Computed values

compound  symmetry  system  lab value  functional  remark  volume [Å³ per atom]
Cs2KIrI6  No. 225  -  -  r²SCAN+rVV10  -  41.9
KCr2Se4  No. 10  -  -  r²SCAN+rVV10  -  25.1
AgAl3As2Te2  P-4m2  -  -  r²SCAN+rVV10  -  26.3
CuMg31O32  Pm-3m  -  -  r2SCAN meta-GGA  -  9.3
Co5Ni6Ir  No. 71  -  -  r2SCAN meta-GGA  -  11.0
Ga4SbAs3  No. 8  +3% [001] uniaxial strain  -  N12  -  24.4
ZrSi4C5  P3m1  -  -  SCAN+rVV10  -  11.4
CsLaS2O8  P-3m1  -  CsLaS2O8 (P21/c): volume = 15.53 Å³/atom (diffraction)  MACE-MPA-0 (machine-learned potential)  -  20.7
TiPd5Zn4  No. 123  -  -  r2SCAN meta-GGA  -  14.2
Ag10PtAu  No. 69  (100)-plane biaxial strain: +1.5%  -  MACE-MPA-0 (machine-learned potential)  -  18.0
Rb5ICl4  C2/m  -  -  r²SCAN+rVV10  -  37.5
Sr2ZrPt3Sb4  No. 115  (001)-plane biaxial strain: +2.4%  -  LDA+SOC  -  23.6
Ta5Cu  P4/mmm  -  -  r²SCAN+rVV10  -  16.8
PtO2(NO2)(NO3)  No. 14  -  -  r²SCAN+rVV10  -  12.0
Ti5Sn3S  No. 193  -  -  r2SCAN meta-GGA  -  17.8
La5Ir2  No. 15  -  -  r2SCAN meta-GGA  -  30.6
Y2GaAs  No. 63  -  -  r2SCAN meta-GGA  -  24.5
Na6AuBr8  No. 139  -  -  r²SCAN+rVV10  -  26.8
Ba6PtP2  No. 12  -  -  r²SCAN+rVV10  -  48.1
Ag2CdSe4  I41/a  -  -  DFT-LDA  doubtful: the cell's symmetry or starting geometry may have kept it from a lower structure  21.7
Tl2PdAs4Se6S2  Cm  -  -  r²SCAN+rVV10  -  26.4
C4H14N12O2  No. 14  -  volume = 8.35 Å³/atom (173 K, diffraction)  r²SCAN+rVV10  -  7.9
NaCuHgSiS4  I-4  -  -  mBEEF  -  21.6
ScInGa2S6  No. 44  -  -  r2SCAN meta-GGA  -  21.5
La7Pd2Ag2  Imm2  -  -  r2SCAN meta-GGA  -  30.9
IrAlGe  No. 99  -  -  r2SCAN meta-GGA  -  16.1
WAl2  No. 63  -  -  r2SCAN meta-GGA  -  15.0
NbV5Ga2  No. 55  -  -  r2SCAN meta-GGA  -  14.1
Sc3Pd4Zn2  No. 12  -  -  r2SCAN meta-GGA  -  16.8
NdCuSb2  No. 129  -  volume = 23.15 Å³/atom (diffraction)  r2SCAN meta-GGA  -  24.1
YSc2MgAu4  No. 166  -  -  r2SCAN meta-GGA  -  20.0
ZnCm2(SO4)2(TeO3)2  No. 2  -  -  r2SCAN meta-GGA  -  14.3